PET-MAD-S 1.6+D3(BJ) (machine-learned potential) predicts that wurtzite ZnSe (space group P63mc) has a mean lattice thermal conductivity at 300 K of 20.73 W/(m K), a lattice thermal conductivity across the c axis at 300 K of 20.71 W/(m K), a lattice thermal conductivity along the c axis at 300 K of 20.78 W/(m K) and a mean lattice thermal conductivity at 300 K with a single isotope of each element of 21.91 W/(m K). Experiment gives ZnSe (F-43m) a thermal conductivity of 0.19 W/(cm K) (300 K, lattice part) and a thermal conductivity of 19 W/(m K) (300 K). Experiment gives ZnSe (cubic, F-43m) a thermal conductivity of 18 W/(m K) (single crystal).
GGA-PBEsol predicts that LiBa2CuAs2 (space group P-6m2) (remark: doubtful: two programs disagree under PBEsol) has a mean lattice thermal conductivity at 300 K of 2.014 W/(m K), a lattice thermal conductivity across the c axis at 300 K of 2.063 W/(m K), a lattice thermal conductivity along the c axis at 300 K of 1.916 W/(m K) and a mean lattice thermal conductivity at 300 K with a single isotope of each element of 2.026 W/(m K).
PET-OMat-S (machine-learned potential) predicts that orthorhombic AlBP₂ (space group Pmn2₁, #31) (+2.25% axial strain in the [100] direction) has a mean lattice thermal conductivity at 300 K of 49.52 W/(m K) and a mean lattice thermal conductivity at 300 K with a single isotope of each element of 50.08 W/(m K).